Computed values

Compound  Space group  System  Method  Result  measured
BaSr2Y2Cu2PtO10  Cm  -  r2SCAN+U  ρ 6.51 g/cm^3; decomposition energy (negative if stable) 14 meV per atom  -
N2 Nd3 O1  Immm  -  r2SCAN meta-GGA  V/N 16.7 Å³ per atom  -
Ga2 In3 Ni1 Y3  P-62m  -  r2SCAN meta-GGA  unscreened free-electron (Drude) plasma energy 2.44 eV; lowest volume plasmon energy Ep 13.31 eV; localized surface plasmon resonance quality factor −ε1/ε2 at 633 nm 0.02; solar absorptivity of the opaque material 46 %; luminous transmittance of a 10 nm thick film 24 %; spectral extent of optical hyperbolicity 0.00 eV  -
Mg2FeB6  Pbam  -  r2SCAN meta-GGA  average Mg Bader charge 1.70 e; average Fe Bader charge 0.42 e; average B Bader charge -0.64 e  -
WAl  P4/nmm  -  r2SCAN meta-GGA  G 124 GPa; Young's modulus E 309 GPa; Poisson's ratio 0.24; ρ 11.4 g/cm^3; bulk modulus of elasticity 199 GPa; elastic anisotropy (universal index) 0.28  -
Ca3 O7 Sn2  I4/mmm  -  OFR2  V/N 13.3 Å³ per atom  -
Ga5 Rh1 U1  P4/mmm  -  r2SCAN meta-GGA  principal component of the electric field gradient at the rhodium site -3.39 ×10²¹ V/m²; electric field gradient asymmetry η at the rhodium nucleus 0.00  -
Be1 Cd1 P4 Sn2  I-4  at 300 K  r2SCAN meta-GGA  phonon frequency below which 50% of the heat is carried 40 cm-1; phonon frequency below which 90% of the heat is carried 87 cm-1  -
Br3 Cl1 Cu1 Rb2  Amm2  on the lattice of Rb2AgBr3Cl  DFT-LDA  calculated band gap Eg 0.00 eV  -
Sc0.1In0.9NbO4  P2/c  random alloy  HSE06 hybrid DFT  energy gap to the conduction band edge at the zone-boundary point k = (0, 0.5, 0) 4.89 eV; energy of the lowest conduction band near the k-point (0.04, 0.5, −0.13) above the valence-band top 4.90 eV; energy of the lowest conduction band near the k-point (0.23, 0, −0.4) above the valence-band top 4.94 eV; energy of the lowest conduction band near the k-point (0.07, 0, −0.35) above the valence-band top 5.00 eV; energy of the lowest conduction band near the k-point (0, 0.5, 0.33) above the valence-band top 5.01 eV; band gap to the lowest conduction state at the zone centre (Γ) 5.08 eV  -
pyrochlore Lu2V2O7  Fd-3m  -1.2% uniaxial strain along [110]  MACE-MPA-0 (machine-learned potential)  min. optical phonon freq. at Γ (imag. as negative) 44.51 cm-1  -
Al2 Sn4 Sr3  C2/m  (010)-oriented surface, 6.8 Å film  HSE06 hybrid DFT  calculated band gap Eg 0.00 eV  -
C14H11ClN2O  P-1  -  r2SCAN+rVV10  elastic stiffness C11 34.3 GPa; elastic stiffness C12 12.8 GPa; elastic stiffness C13 8.8 GPa; elastic stiffness C22 22.5 GPa; elastic stiffness C23 4.1 GPa; elastic stiffness C33 23.1 GPa  -
Al1 Ir1 La1 O6  P-31c  -  r2SCAN meta-GGA  √⟨u²⟩ per Cartesian component for La at 0 K 0.036 Å; √⟨u²⟩ per Cartesian component for Al at 0 K 0.045 Å; √⟨u²⟩ per Cartesian component for Ir at 0 K 0.027 Å; √⟨u²⟩ per Cartesian component for O at 0 K 0.056 Å  -
poitevinite (CuSO4·H2O)  -  -  r2SCAN+rVV10  V/N 9.6 Å³ per atom  volume = 9.69 Å³/atom (100 K, diffraction)
jeppeite (K2Ti6O13)  C2/m  at 600 K  r2SCAN meta-GGA  size of cubic forces relative to harmonic forces in per cent for classical thermal motion 20; Γ_4ph as a percentage of Γ_total for heat-carrying phonons 12; coherence contribution to lattice thermal conductivity in percent 39  -
Ba1 Pd1 Se3 Y1  P21/m  -  r2SCAN+rVV10  electronic DOS at the Fermi energy 0.23 per eV per atom  -
Mo1 Si1 Y1  Pnma  -  r2SCAN meta-GGA  principal component of the electric field gradient at the silicon site 0.55 ×10²¹ V/m²; electric field gradient asymmetry η at the silicon nucleus 0.60  -
Hf1 In1 N1 Zr2  P4/mmm  -  r2SCAN meta-GGA  unscreened free-electron (Drude) plasma energy 1.97 eV; lowest principal unscreened plasma frequency 1.61 eV; lowest volume plasmon energy Ep 15.91 eV; solar absorptivity of the opaque material 47 %; luminous transmittance of a 10 nm thick film 19 %; spectral extent of optical hyperbolicity 0.00 eV  -
Al2 Er1 Ge2  P-3m1  (10-12)-oriented surface, terminated by Ge over Al  r2SCAN meta-GGA  work function 4.21 eV  -
gamma-Ag2WO4  Fd-3m  -  SCAN+rVV10  electron effective mass 0.59 m0  -
AuSb2H4F16  P-1  -  r2SCAN+rVV10  elastic stiffness C45 1.9 GPa; elastic stiffness C46 0.1 GPa; elastic stiffness C56 -2.4 GPa  -
Cu1 Mg1  R-3m  -  r2SCAN meta-GGA  principal component of the electric field gradient at the copper site -4.96 ×10²¹ V/m²; electric field gradient asymmetry η at the copper nucleus 0.76; magnitude of the Cu quadrupole coupling constant 26.4 MHz; highest NQR transition frequency for Cu 14.4 MHz  -
MgIrCu  Imma  -  DFT (PBEsol)  G 60 GPa; Young's modulus E 160 GPa  -